First-principles data

Ag2 Cl6 Se1 (R-3) by rev-vdW-DF2 => density ρ 3.96 g/cm3, formation energy ΔE_cp relative to the most competing phases 10 meV per atom
ThAgGeSb (P4/nmm) by r2SCAN meta-GGA => net magnetic moment μ 0.00 μB/atom
Ba1 Ge1 Rh2 Sb1 (I4mm) by r2SCAN meta-GGA => density ρ 7.64 g/cm3, cohesive energy E_c 4.67 eV per atom, electronic density of states at the Fermi level N(E_F) 0.49 per eV per atom
C2 Fe1 Y3 (Pmmm) by r2SCAN meta-GGA => largest site-resolved magnetic moment 1.89 μB, saturation magnetisation μ_0M_s 0.00 T, magnitude of the spin polarization at the Fermi level 0.0 %, E(lowest non-FM order) − E(FM) -89.8 meV per magnetic atom
ordered Mg0.5Zn0.5SiP2 (C2) by HSE06 hybrid DFT => computed energy gap 2.03 eV
In1 Li1 O8 W2 (P2/c), no spin by r²SCANh => computed minimum vertical gap between the valence and conduction bands 4.63 eV, density ρ 7.53 g/cm3 [lab value: In1 Li1 O8 W2 (C2/c): density 7.42 g/cm³ (X-ray density, X-ray diffraction)]
K2NaRhF6 (Fm-3m) by HSE06 hybrid DFT => computed energy gap 4.53 eV
Cu3 O4 (P2_1/c) by r2SCAN meta-GGA => computed energy gap 0.00 eV
LiCa2Al3 (P63/mmc) by PET-OMat, quasi-harmonic to first order (on a structure that the potential relaxed and DFT didn't) => orientationally averaged coefficient of linear thermal expansion α at 300 K from a machine-learned interatomic potential 27.6 10⁻⁶/K, axial thermal expansivity along a at T = 300 K using a machine-learned force field 3.0 10⁻⁶/K, linear thermal expansivity parallel to b at T = 300 K (machine-learned force field) 3.0 10⁻⁶/K, axial thermal expansivity (1/c)(dc/dT) at 300 K from an ML potential 76.8 10⁻⁶/K
Ga2Al3Sb2As3 (Cm) by r2SCAN meta-GGA => average electron effective mass 0.27 m_e
NaCl-type CaSe, at 1.5 GPa by revPBE+D3(BJ) => harmonic mean of the directional hole effective masses 0.388 m_e
4H-SiC crystal grown in hydrogen (10^−1 bar, 2200 °C, anion share 1) with Be incorporated at 10^19.5 cm⁻³ by VASP (PBEsol with hybrid band edges) (remark: hydrogen from H2 or its compound with the anion, whichever gives it the lower chemical potential) => log₁₀ of the concentration of compensating charges in cm⁻³ 18.14, chemical potential excess over saturation 0.148 eV
C1 Hf2 N2 Ti1 (P-3m1), on the lattice of Hf2ZrCN2 by DFT-LDA => density of states within about 0.2 eV of the Fermi energy 0.355 states/eV per atom
TaO2(OH)·H2O (Pc) by r²SCAN+rVV10 => V/N 8.9 Å^3/atom
C15 ZrFe2 (Fd-3m) by GGA-PBEsol => lowest zone-center optical phonon frequency (negative if imaginary) 167.3 cm-1
Be (P6_3/mmc), at 2.5 GPa by r2SCAN meta-GGA => computed energy gap 0.00 eV [lab value: Be (P63/mmc) at ambient pressure: band gap 0 eV (a metal, no gap)]